## CuPtSb (F-43m), (110)-oriented surface, slab thickness = 8.6 Å
HSE06 results
computed band gap: 0.0 eV

## FrH2 (C2/m)
HSE06 results
computed band gap: 3.2 eV

## Nb2V3Fe (R-3m), -1.5% (0001) biaxial strain
HSE06 results
computed band gap: 0.0 eV

## Rb3AsCl7 (P4/mbm)
r²SCAN+rVV10 results
computed band gap: 0.3 eV

## Rb2SrThSe4 (P2/m)
HSE06 results
computed band gap: 2.8 eV

## NbNi3 (Pm-3m)
r²SCAN results
computed band gap: 0.0 eV

## Rb2Na2SiO4 (Pbca)
HSE06 results
computed band gap: 4.8 eV

## MnPaSe3 (Cmcm)
HSE06 results
computed band gap: 1.1 eV

## α-krypton difluoride, pressure: 0.5 GPa
vdW-DF2 results
computed band gap: 3.3 eV

## Rh5Cu2 (Immm)
PBEsol+DMFT results
computed band gap: 0.0 eV

## CdZn2STe2 (I-4m2), -1.5% uniaxial strain along [001]
HSE06 results
computed band gap: 1.8 eV

## Ag2Bi2SeS3 (Imm2)
HSE06 results
computed band gap: 0.6 eV

## GeSeS (I-42d), random alloy
HSE06 results
computed band gap: 2.7 eV

## Zn2NBr (Pna2_1)
HSE06 results
computed band gap: 3.4 eV
observed: band gap 3.28 eV

## LiSnF3 (P21/c)
r²SCAN+rVV10 results
computed band gap: 3.4 eV

## Ba3Sc(BO3)3 (R-3), start: r²SCAN
GW (G₀W₀@r²SCAN) results
computed band gap: 7.5 eV

## LaMn2CmO6 (Pmc2_1)
HSE06 results
computed band gap: 1.4 eV

## FeNiRh2 (I4/mmm)
HSE06 results
computed band gap: 0.0 eV

## BaRuTeO6 (P312)
GW (G₀W₀@r²SCAN) results
computed band gap: 1.8 eV

## IrVTe4 (Cm)
HSE06 results
computed band gap: 0.0 eV

## Hf2VTe4 (C2/m)
r²SCAN+rVV10 results
computed band gap: 0.0 eV

## CeAsTe (I4/mmm)
HSE06 results
computed band gap: 0.0 eV

## fct CoPt, ε_[001] = +2%, uniaxial
TM results
computed band gap: 0.0 eV
observed: unstrained CoPt (phase not stated): band gap 0 eV (metallic, no gap)

## zincblende magnesium telluride
GLLB-SC results
computed band gap: 4.6 eV
observed: band gap 3.6 eV

## La4RuAg (F-43m)
r²SCAN results
computed band gap: 0.0 eV

## IrCoPbO6 (P-31m)
AM05 results
computed band gap: 0.0 eV

## C20H14N4 (P-1), pressure: 6 GPa
HSE06+D3 results
computed band gap: 2.4 eV

## Sc2RhCuGa4 (Amm2)
r²SCAN results
computed band gap: 0.0 eV

## NbRuZn (P6_3/mmc)
HISS+SOC results
computed band gap: 0.0 eV

## rocksalt barium monoxide (Fm-3m)
r²SCANh results
computed band gap: 3.1 eV
observed: band gap 4.0 eV (rocksalt)

## ZnNiP2S6 (P2/m)
r²SCAN+rVV10 results
computed band gap: 1.6 eV

## YBiO4 (C2/c)
HSE06 results
computed band gap: 2.2 eV